Computed values

- Sc$_2$Cu in I4/mcm: r²SCAN site magnetic moment (max.) 0.31 μ_B, saturation magnetization 0.25 T, magnitude of the spin polarisation of the Fermi-level density of states 15 %, ferromagnetic stabilization energy relative to the lowest competing magnetic order 33 meV per magnetic atom
- TlCuS in P4/nmm: r2SCAN+rVV10 density 8.11 g/cm^3, signed distance to the hull of all other phases (positive above) 19 meV per atom, atomisation energy per atom 3.52 eV/atom
- CsBiSe$_2$ in C2/c: PBE V/N 44.3 Å³/atom
- Na$_2$IrC$_2$ in P$\bar{3}$m1: r²SCAN density 4.59 g/cm^3, signed distance to the hull of all other phases (positive above) 206 meV per atom, atomisation energy per atom 4.70 eV/atom, DOS at E$_F$ 0.20 per eV per atom
- Lu$_5$CuPb$_3$ in P6$_3$/mcm: r²SCAN density 11.50 g/cm^3, signed distance to the hull of all other phases (positive above) 12 meV per atom, atomisation energy per atom 4.30 eV/atom, DOS at E$_F$ 0.61 per eV per atom
- YHf2TaO8 in P2/c: r²SCAN lowest hole effective mass in any crystal direction 0.70 m0, valence-band DOS effective mass 2.32 m0, energy separation between the highest and second-highest valence bands at the VBM k-point 0.18 eV, minimum splitting between the top two valence bands near the VBM 0.06 eV, energy separation between the VBM and the opposite-spin valence band edge 0.00 eV
- PtPdSe$_2$S$_2$ in P2$_1$/c, (001) face, slab thickness = 5.6 Å: LDA surface electron affinity (EA) 4.54 eV
- BaBe$_2$N$_2$ in I4/mcm: WC theoretical E$_g$ 1.25 eV
- NaTe$_2$O$_6$ in P2: r²SCAN electronic dielectric constant 3.57, min. optical phonon freq. -45 cm⁻¹, max. Gamma-point phonon frequency (incl. LO/TO splitting) 776 cm⁻¹
- NaCr$_3$V$_2$S$_8$ in Cm: r²SCAN V/N 18.2 Å³/atom
- ThAl$_2$ in P6/mmm: r²SCAN V/N 23.4 Å³/atom; vs expt.: volume 23.13 Å³/atom (diffraction)
- vacancy-ordered double perovskite Rb2ZrCl6 in Fm-3m: r2SCAN+rVV10 ΔE$_f$ -2.35 eV/atom
- BaCa$_3$Pd in Pm$\bar{3}$m: r²SCAN density 3.09 g/cm^3, signed distance to the hull of all other phases (positive above) 21 meV per atom, atomisation energy per atom 2.79 eV/atom, DOS at E$_F$ 0.75 per eV per atom
- KAs4O6Cl in P6/mmm, (0001) surface: HSE06, with the vacuum from r2SCAN+rVV10 surface ionisation energy (IE) of the most stable crystal face calculated with HSE06 7.07 eV, depth of the HSE06 conduction band minimum below the vacuum level 2.40 eV
- hR3-calcium disilicide: r²SCAN V/N 22.4 Å³/atom; vs expt.: CaSi2 (P-3m1): volume 22.25 Å³/atom (diffraction)
- SnO (stannous oxide) in Pmn2$_1$, 2D form, 1-layer-thick film: r2SCAN+rVV10 cleavage energy E$_{cl}$ 0.36 J/m^2